Computed values

- Co2ZrSi2 [I4/mmm], -2% uniaxial strain along [100]: PBEsol+DMFT electronic heat capacity coefficient 6.555 mJ/(mol K²)
- SrNi4Ga2 intermetallic [I4/mcm, #140], (101) facet, 5.2 Å thin film: PBEsol+DMFT electronic heat capacity coefficient 17.822 mJ/(mol K²)
- Pd3Sn intermetallic [Pmmn, #59]: PBEsol+DMFT electronic heat capacity coefficient 3.184 mJ/(mol K²)
- Ru3Ag2NiAl2 intermetallic [P4/mmm, #123]: PBEsol+DMFT electronic heat capacity coefficient 40.120 mJ/(mol K²)
- Ni7Al intermetallic [Fm-3m, #225]: PBEsol+DMFT electronic heat capacity coefficient 84.72 mJ/(mol K²)
- Ni5MgAs [P4/mmm]: PBEsol+DMFT electronic heat capacity coefficient 19.502 mJ/(mol K²)
- lanthanum nickel oxide LaNiO3 [Imma, #74]: PBEsol+DMFT electronic heat capacity coefficient 9.230 mJ/(mol K²); vs measured: LaNiO3 (R-3c): Sommerfeld coefficient 11.7 mJ/(mol K²) (on a single crystal)
- Co5CuAl6 intermetallic [Cmmm, #65]: PBEsol+DMFT electronic heat capacity coefficient 26.65 mJ/(mol K²)
- TaNbCo4Al2 [P4/mmm]: PBEsol+DMFT electronic heat capacity coefficient 44.888 mJ/(mol K²)
- Ni2AuCu [C2/m]: PBEsol+DMFT electronic heat capacity coefficient 37.172 mJ/(mol K²)
- Ti2PtAl3 intermetallic [P3m1, #156]: PBEsol+DMFT electronic heat capacity coefficient 7.794 mJ/(mol K²)
- Sc3CoRh2Pt6 [C2/m]: PBEsol+DMFT electronic heat capacity coefficient 80.03 mJ/(mol K²)
- Ruddlesden-Popper Sr2MoO4: PBEsol+DMFT electronic heat capacity coefficient 11.907 mJ/(mol K²); vs measured: Sommerfeld coefficient 11.97 mJ/(mol K²) (below 10 K, by heat-pulse calorimetry, on a polycrystal)
- TiFe3 intermetallic [Pm-3m, #221]: PBEsol+DMFT electronic heat capacity coefficient 49.88 mJ/(mol K²)
- Pd4CuIn intermetallic [P3m1, #156], lattice parameters set to Ag4CuIn values: PBEsol+DMFT electronic heat capacity coefficient 13.446 mJ/(mol K²)
- D019 MoCo3 [P63/mmc]: PBEsol+DMFT electronic heat capacity coefficient 17.736 mJ/(mol K²)
- Ge3NbO8 [Cmmm, #65]: PBEsol+DMFT electronic heat capacity coefficient 6.42 mJ/(mol K²)
- Sc2Ru3Ni intermetallic [R-3m, #166]: PBEsol+DMFT electronic heat capacity coefficient 9.228 mJ/(mol K²)
- Ir2NiCuAl4 [Cmmm]: PBEsol+DMFT electronic heat capacity coefficient 4.928 mJ/(mol K²)
- TiCuSb [I4/mmm], (001) surface, 13.4 Å film: PBEsol+DMFT electronic heat capacity coefficient 6.729 mJ/(mol K²)
- Ti2MoGeSi5 [C2]: PBEsol+DMFT electronic heat capacity coefficient 6.534 mJ/(mol K²)
- Ti3Pt [Pm-3m]: PBEsol+DMFT electronic heat capacity coefficient 17.424 mJ/(mol K²)
- Co4Zn intermetallic [I4/m, #87], (110) facet, 11.8 Å thin film: PBEsol+DMFT electronic heat capacity coefficient 117.85 mJ/(mol K²)
- Mo2IrZn intermetallic [P4/mmm, #123], lattice parameters set to Fe2IrZn values: PBEsol+DMFT electronic heat capacity coefficient 7.492 mJ/(mol K²)
- TaNbFe4Pt2 intermetallic [P4/mmm, #123], SL with (m, n) = (2, 2): PBEsol+DMFT electronic heat capacity coefficient 60.152 mJ/(mol K²)
- lutetium molybdenum oxide LuMoO4 [C2/c, #15]: PBEsol+DMFT electronic heat capacity coefficient 40.302 mJ/(mol K²)
- copper palladium phosphide CuPdP [F-43m, #216]: PBEsol+DMFT electronic heat capacity coefficient 3.573 mJ/(mol K²)
- rhodium copper telluride RhCuTe4 [P2/m, #10], 4 GPa: PBEsol+DMFT electronic heat capacity coefficient 5.862 mJ/(mol K²)
- CoTeI [Pmmn, #59], two-dimensional structure, 1-layer: PBEsol+DMFT electronic heat capacity coefficient 3.411 mJ/(mol K²)
- Ti2MoAu [Fm-3m]: PBEsol+DMFT electronic heat capacity coefficient 11.072 mJ/(mol K²)
- LuNi4In intermetallic [F-43m, #216]: PBEsol+DMFT electronic heat capacity coefficient 15.810 mJ/(mol K²)
- PtPd intermetallic [P-6m2, #187]: PBEsol+DMFT electronic heat capacity coefficient 9.188 mJ/(mol K²)